Computed values

LiUN2 (space group I41/amd)
functional: DFT-PBE
largest atomic moment: 0.83 μB
magnetisation: 0.22 T
size of the spin polarisation at Fermi level: 100 %
lead of parallel spins over the best other order: 44 meV per magnetic atom

Th4U3Tc3 (space group P63mc)
functional: DFT-r2SCAN
remark: the magnetic order is undecided
largest atomic moment: 1.52 μB
magnetisation: 0.00 T
size of the spin polarisation at Fermi level: 0.0 %
lead of parallel spins over the best other order: -1 meV per magnetic atom

Mn1 S1 (space group P3̄m1, #164)
functional: r2SCAN+rVV10
largest atomic moment: 4.16 μB
magnetisation: 0.00 T
lead of parallel spins over the best other order: -157.7 meV per magnetic atom
measured: Mn1 S1 (α, Fm-3m): ordered moment = 5 μB (for Mn, 4.2 K)

Y₂C electride (space group R3̄m, #166)
functional: r2SCAN+rVV10
largest atomic moment: 0.02 μB
magnetisation: 0.05 T
size of the spin polarisation at Fermi level: 6 %
lead of parallel spins over the best other order: 16 meV per magnetic atom

Fe3 O8 Ti2 (space group C2/m, #12)
functional: DFT-r2SCAN
largest atomic moment: 3.92 μB
magnetisation: 0.00 T
lead of parallel spins over the best other order: -11 meV per magnetic atom

VMoCl6 (space group R-3)
functional: r2SCAN+U+rVV10
largest atomic moment: 2.16 μB
magnetisation: 0.34 T
lead of parallel spins over the best other order: 8 meV per magnetic atom

ThCr2Si2-type SrCo₂P₂
functional: r2SCAN+rVV10
remark: the magnetic order is undecided
largest atomic moment: 0.56 μB
magnetisation: 0.15 T
size of the spin polarisation at Fermi level: 27 %
lead of parallel spins over the best other order: 2 meV per magnetic atom

Ti9S10 (space group P-6m2)
functional: DFT-PBE
largest atomic moment: 0.25 μB
magnetisation: 0.00 T
size of the spin polarisation at Fermi level: 0.0 %
lead of parallel spins over the best other order: -2 meV per magnetic atom

Na3Ni3PtO8 (space group R-3)
functional: r2SCAN+U
remark: the magnetic order is undecided
largest atomic moment: 1.13 μB
magnetisation: 0.21 T
lead of parallel spins over the best other order: 1 meV per magnetic atom

Cr10 O16 Sr3 (space group P2₁/m, #11)
functional: r2SCAN+U
remark: the magnetic order is undecided
largest atomic moment: 3.69 μB

CuMn2Sb2O6(OH)4 (space group P21/c)
functional: PBE0
largest atomic moment: 4.21 μB
magnetisation: 0.00 T
lead of parallel spins over the best other order: -14 meV per magnetic atom

Rh3 Y1 Zn2 (space group Cmmm, #65)
functional: DFT-r2SCAN
remark: the magnetic order is undecided
largest atomic moment: 0.28 μB
magnetisation: 0.09 T
size of the spin polarisation at Fermi level: 33 %
lead of parallel spins over the best other order: 2 meV per magnetic atom

Fe3 Na7 O10 (space group C2/m, #12)
functional: r2SCAN+U
largest atomic moment: 3.97 μB
magnetisation: 0.00 T
lead of parallel spins over the best other order: -2 meV per magnetic atom

MnGeO3 (space group R3c)
functional: r2SCAN+U
largest atomic moment: 4.16 μB
magnetisation: 0.00 T
lead of parallel spins over the best other order: -12 meV per magnetic atom
measured: MnGeO3 (orthopyroxene (enstatite type), Pbca): ordered moment = 4.37 μB (for Mn, 1.1 K, first Mn sublattice, neutron diffraction)

Mn3O2(PO4)2 (space group P-1)
functional: r2SCAN+U
largest atomic moment: 3.31 μB
magnetisation: 0.00 T
lead of parallel spins over the best other order: -17 meV per magnetic atom

double perovskite LiLa₂RuO₆
functional: DFT-r2SCAN
largest atomic moment: 1.55 μB
magnetisation: 0.00 T
lead of parallel spins over the best other order: -18 meV per magnetic atom
measured: ordered moment = 2.2 μB (powder, for Ru, neutron diffraction)